| compound | symmetry | system | method | remark | result | measured |
|---|---|---|---|---|---|---|
| Sr3Ge2As4 | P21/c | (10-1) surface, ending in Ge over GeAs, from the bulk band edges | r2SCAN+rVV10 | - | conduction band minimum below the vacuum level 3.0 eV | - |
| urea (CH4N2O) | P-421m | - | rVV10 | - | computed minimum direct band gap 4.694 eV | optical gap = 6.18 eV (optical data) |
| CaAl4Te7 | Pmn21 | - | r2SCAN+rVV10 | - | incompressibility 19 GPa | - |
| LaHfPt | P4/nmm, No. 129 | - | r2SCAN | - | ΔE_f -0.9 eV per atom | - |
| Gd3BiO4Cl4 | Amm2, No. 38 | - | r2SCAN | - | size of the spin moment per gadolinium atom with spin-orbit interaction included 6.83 Bohr magnetons; total spin moment M_spin with spin–orbit coupling (SOC) 6.97 μB per formula unit | - |
| a-Si–B (25 at.% Si and 75 at.% B, density 2.494 g/cm³) | - | - | r2SCAN+rVV10 | a learned potential made the glass | harmonic specific heat at 100 K 0.216 kJ/(kg K); harmonic specific heat at 150 K 0.430 kJ/(kg K); harmonic specific heat at 200 K 0.637 kJ/(kg K); harmonic specific heat at 250 K 0.817 kJ/(kg K); harmonic specific heat at 300 K 0.966 kJ/(kg K); harmonic specific heat at 400 K 1.18 kJ/(kg K) | - |
| Al3As2Sb | P3m1 | - | PBEsol | doubtful | average electron effective mass 0.10 mₑ | - |
| Sb8S3 | R-3m, No. 166 | - | HSE06 | - | computed band-gap energy 0.0 eV | - |